C18H11IN2O (P-1)
functional: r2SCAN+rVV10
mean atomic volume: 10 Å³ per atom

La2ZnO4 (I4/mmm)
functional: r2SCAN+rVV10
mean atomic volume: 14 Å³ per atom

C5H4CoNO3P (P2_1/c)
functional: r2SCAN+rVV10
mean atomic volume: 11 Å³ per atom
measured: volume 10.99 Å³/atom (173 K, diffraction)

LiAgPtCl6 (P-31c)
functional: r²SCAN
mean atomic volume: 22 Å³ per atom

Na2CuV2O4F6·2H2O (P2_1/c)
functional: r2SCAN+U
mean atomic volume: 10 Å³ per atom

Cs2BiCu3F12 (R-3m)
functional: r²SCAN
mean atomic volume: 16 Å³ per atom

Ca4TlPbN2 (Amm2)
functional: r²SCAN
mean atomic volume: 22 Å³ per atom

GaTaO4 (C2/m)
functional: GGA-PBEsol
mean atomic volume: 12 Å³ per atom

SrZn2O3 (Cmc2_1)
functional: r²SCAN
mean atomic volume: 14 Å³ per atom

Ag2ZnHfTe4 (I-4)
functional: r²SCAN
mean atomic volume: 32 Å³ per atom

titanium dichloride (TiCl2) (Fmm2), (010) biaxial strain, ε = -0.5%
functional: r2SCAN+D3(BJ)
mean atomic volume: 19 Å³ per atom

BaPdAgSb2 (P4/nmm)
functional: r2SCAN+rVV10
mean atomic volume: 25 Å³ per atom

UO3 (P-3m1)
functional: r2SCAN+rVV10
mean atomic volume: 14 Å³ per atom
measured: UO3 (Pm-3m): volume 18.06 Å³/atom (diffraction)

TbBS3 (Pna21)
functional: r²SCAN
mean atomic volume: 19 Å³ per atom
measured: volume 19.09 Å³/atom (298 K, diffraction)

Sc5Al3 (P4/mmm)
functional: GGA-PBEsol
mean atomic volume: 20 Å³ per atom

SrRh2GeSi (I4mm)
functional: r²SCAN
mean atomic volume: 19 Å³ per atom